Mg2MnTiN4 (P2/m) | hybrid DFT (HSE06) | theoretical least direct gap: 1.54 eV
thallium indium plutonium chloride (Tl2InPuCl8) (P2/m, #10) | r2SCAN+rVV10 | net magnetic moment: 0.42 μB/atom
strontium palladium gold germanide (Sr3Pd2Au2Ge4) (Immm, #71) | DFT (r2SCAN) | nearest neighbours (Ge–Ge): 2.47 Å | nearest neighbours (Pd–Ge): 2.51 Å | nearest neighbours (Au–Ge): 2.56 Å | nearest neighbours (Sr–Au): 3.34 Å | nearest neighbours (Sr–Ge): 3.34 Å
SrLaAgSTe2 (Cmcm), (010) surface, 14.4 Å film | r2SCAN+D3(BJ)-ATM | surface energy: 0.67 J/m2
K6OTe2 (Fm-3m, #225) | N12 | lowest optical phonon at the zone centre (negative if imaginary): 37.35 cm⁻¹ | birefringence (extraordinary less ordinary index): 0.000
K2Ac2PaTe6 (C2/m) | r2SCAN+rVV10 shifted to the HSE06 gap | refractive index at long wavelengths: 2.25 | electronic permittivity: 5.04 | refractive index at 589 nm: 2.38 | birefringence at long wavelengths: 0.159 | birefringence at 589 nm: 0.211 | onset of direct absorption at 1 per μm: 2.46 eV
europium copper zinc phosphide (Eu3Cu2Zn2P4) (P-3m1, #164) | DFT (r2SCAN) | quadrupole coupling size (Zn): 3.56 MHz | highest NQR line (Zn): 1.07 MHz
C20H11ClN2O2 (P-1, #2) | r2SCAN+rVV10 | field gradient Vzz (Cl): 35.1 ×10²¹ V/m² | field gradient's asymmetry (Cl): 0.13 | quadrupole coupling size (Cl): 69.4 MHz | highest NQR line (Cl): 34.8 MHz
calcium orthostannate (Pbam, #55) | DFT (r2SCAN) (remark: doubtful) | hole mass (harmonic mean over directions): 3.901 m_e
cesium palladium plutonium oxide (Cs2PdPu3O12) (C2/m, #12) | DFT (r2SCAN) | effective density of valence states at 300 K: 1e+19 per cm³ | distance to the next valence band of its spin: 0.52 eV | distance to the valence top of the other spin: 1.01 eV
thallium dysprosium selenide (TlDySe2) (R-3m, #166) | hybrid DFT (HSE06) | undoped conductivity over relaxation time (900 K): 0.00026 ×10¹⁸ per Ω m s
intermetallic Mo3Ir5 (Amm2, #38) | DFT (r2SCAN) | states at Fermi level with spin-orbit coupling: 0.59 per eV per atom
intermetallic Sc4Co (I41/amd, #141) | DFT (r2SCAN) (remark: metallic, and in good metals electrons carry most of the heat) | bulk over shear modulus: 2.41 | longitudinal sound speed: 5.27 km/s | transverse sound speed: 2.72 km/s | mean sound speed: 3.05 km/s | Debye temperature: 323 K | minimum lattice thermal conductivity: 0.76 W/(m K)
scandium nickel germanide (ScNi9Ge2) (P4/mmm, #123) | DFT (r2SCAN) | interband ε2 (0.5 eV): 45 | interband ε2 (0.75 eV): 57 | interband ε2 (1 eV): 51 | interband ε2 (1.25 eV): 51 | interband ε2 (1.5 eV): 44 | interband ε2 (2 eV): 25
Tm5AsS5 (C2/m, #12) | DFT (r2SCAN) (remark: 4f moments left out) | net magnetic moment: 0.00 μB/atom
P-copper(I) tetrathiomolybdate, vacancy on the S sublattice | r2SCAN+rVV10 with HSE06 band edges | zero phonon line (electron capture at charge +1): 1.37 eV | relaxation energy (electron capture at charge +1): 0.26 eV | mean phonon energy (electron capture at charge +1): 14 meV | lower bound on the Huang Rhys factor (electron capture at charge +1): 19.3 | classical barrier to nonradiative capture (electron capture at charge +1): 1.17 eV | emission peak if radiative (electron capture at charge +1): 1.11 eV
half-Heusler ZrCoAs, (001)-plane biaxial strain: +2.4%, cell clamped out of plane | r2SCAN-L | energy relative to the unstrained cell: 19.34 meV/atom | mean in-plane stress, positive in tension: 7.783 GPa
francium lithium bromide (Fr2Li3Br5) (C2/m, #12) | hybrid DFT (HSE06) | theoretical band gap: 5.33 eV
RaPtTeO6 (P312) | DFT (r2SCAN) | electron mass (in the ab plane): 1.3 m_e | electron mass (along c): 7.0 m_e
calcium manganese oxide (CaMnO2) (R-3m, #166) | r2SCAN+U | bulk over shear modulus: 2.05 | longitudinal sound speed: 7.24 km/s | transverse sound speed: 3.94 km/s | mean sound speed: 4.39 km/s | Debye temperature: 567 K | minimum lattice thermal conductivity: 1.6 W/(m K)
orthorhombic disilicon dinitride oxide, As hopping between interstitial positions, charge state -1 | hybrid DFT (HSE06) | migration barrier (along [0 0 1]): 0.77 eV
zinc-blende indium nitride, under biaxial strain of -2.4% in the (001) plane | DFT (PBEsol) | lowest optical phonon at the zone centre (negative if imaginary): 453.7 cm⁻¹ | mean lattice thermal conductivity at 300 K: 114.9 W/(m K) | lattice thermal conductivity across the c axis at 300 K: 110.3 W/(m K) | lattice thermal conductivity along the c axis at 300 K: 124.1 W/(m K) | mean lattice thermal conductivity at 300 K with a single isotope of each element: 116.1 W/(m K); vs measured: unstrained InN (P63mc): thermal conductivity = 1.2 W/(cm K), thermal conductivity = 120 W/(m K) (295 K)
Na3Ag2SbO6 (C2/m) | DFT (r2SCAN) | electrons per atom (filled shells, O 2p): 5.1 | band centre from the valence band top (filled shells, O 2p): -2.85 eV
sodium manganese tin sulfide (Na2Mn2SnS6) (C2/m, #12) | DFT (r2SCAN) | mean electron effective mass: 3.30 m_e
monoclinic HfO2 (P21/c), Mg on Hf's site next to N on O's site | DFT (r2SCAN) (remark: the host may rearrange around N_O(+3)) | binding energy (positive if they attract) (Mg_Hf(-2) + N_O(+3) → Mg_Hf–N_O(+1)): 2.73 eV
HgGa2S2Se2 (P1), neutral Ga vacancy (site 1 of 2), 35-atom cell, from the pure elements | r2SCAN+D4 (remark: doubtful: it includes the strain energy of another functional's geometry) | formation energy: 4.72 eV
As2OS2 (P-1, #2) | r2SCAN+rVV10 | elastic constant (C11): 41.2 GPa | elastic constant (C12): 9.6 GPa | elastic constant (C13): 7.3 GPa | elastic constant (C22): 48.1 GPa | elastic constant (C23): 13.3 GPa | elastic constant (C33): 42.4 GPa
intermetallic BaZn13 (Fm-3c, #226) | DFT (r2SCAN) | unscreened plasma energy of free electrons: 3.56 eV | lowest plasmon: 11.14 eV | plasmonic quality −ε1/ε2 at 633 nm: 0.21 | sunlight absorbed by an opaque piece: 32 % | daylight through a 10 nm film: 11 % | mean interband ε2 from 800 to 2500 nm: 56
Ag2Bi2O2SSe (P4mm, #99) | rVV10 | hole mass (harmonic mean over directions): 0.467 m_e
barium lanthanum yttrium telluride (Ba3La3YTe8) (R-3m, #166) | r2SCAN+rVV10 | theoretical band gap: 0.00 eV
V3Te2Se2 (C2/m, #12), AFM stacking of FM (010) layers | TM | density of states within about 0.4 eV of the Fermi level: 0.520 states/eV per atom | largest spin moment on one atom: 1.635 μB | energy relative to the ferromagnetic start: -15.29 meV per V atom
zirconium titanium nitride (Zr2Ti2N3) (C2/m, #12) | DFT (r2SCAN) (remark: metallic, and in good metals electrons carry most of the heat) | electronic thermal conductivity by Wiedemann Franz at 300 K: 28 W/(m K) | bulk over shear modulus: 1.71 | longitudinal sound speed: 7.96 km/s | transverse sound speed: 4.56 km/s | mean sound speed: 5.07 km/s | Debye temperature: 653 K | minimum lattice thermal conductivity: 1.8 W/(m K)